| Formula | Space group | Theory | Result | experimental value |
|---|---|---|---|---|
| In7GaAs5Sb3 | R3m, no. 160 | DFT (r2SCAN) | formation energy per atom -0.32 eV/atom | - |
| beta-molybdenum monoboride | - | hybrid DFT (HSE06) | mean atomic volume 10.1 Å^3/atom | MoB (I41/amd): volume = 10.23 Å³/atom (diffraction) |